We ran r2SCAN+rVV10 on 2H-CrSe2 and found that its cell volume per atom is 20 A^3/atom.
When Ac2SeTeH2 (P-3m1) is calculated with DFT (r2SCAN), the cell volume per atom is 24 A^3/atom.
We ran PET-OMat-S (machine-learned potential) on fluorite-type LaH2 and found that its cell volume per atom is 15 A^3/atom. In the lab, it shows a volume of 15.09 Å³/atom (diffraction).
When Sr2Pt2Sn (Immm) is calculated with rev-vdW-DF2, the cell volume per atom is 26 A^3/atom.
We ran SevenNet-0 (machine-learned potential) on SnHg3S4 (I-42m) and found that its cell volume per atom is 29 A^3/atom.
When Hf2NF2 (P-3m1) is calculated with r2SCAN+rVV10, the cell volume per atom is 12 A^3/atom.
When Y2Cu4AuGa3 (P-4m2) is calculated with DFT (r2SCAN), the cell volume per atom is 17 A^3/atom.
When Cs2Tl8LuAl9Ge10O40 (P-4) is calculated with hybrid DFT (HSE06), the cell volume per atom is 19 A^3/atom.